Simulation summary

compound  space group  system  theory  remark  result  measured
amorphous W51Hf39Ni10  -  -  r²SCAN  a learned potential made the glass; some cells are partly ordered; not converged  thermopower at room temperature 3.8 μV/K  -
O5 Ta2  Pbam, No. 55  -  r²SCAN  -  cell volume per atom 17 Å3/atom  O5 Ta2 (Pmmm): volume = 12.73 Å³/atom (diffraction)
RhGeO4  Cmmm  -  r²SCAN  -  ρ 6.67 g/cc; energy above the convex hull of competing phases 69 meV per atom; cohesive energy Ec 4.76 eV/atom; DOS(EF) 0.13 per eV per atom  -
ordered CuIn0.5Al0.5S2  I-42m, No. 121  -4.5% [001] uniaxial strain  mBEEF  -  cell volume per atom 20 Å3/atom  -